Formula & Symmetry & Case & Method & ΔG$_{pbx}$ (pH 7, 1.23 V) [eV/atom] & Fraction of atoms, not counting oxygen and hydrogen, that pass into solution or the gas phase at pH 7 and a potential of 1.23 V [%] & V(O-containing solid products)/V(parent) at pH 7, E = 1.23 V \\
\hline
HfTa$_{3}$C$_{4}$ & No. 65 & pH: 7 & a Pourbaix diagram (r2SCAN, with tabulated energies of ions and oxides) & 6.52 & 50 & 1.8 \\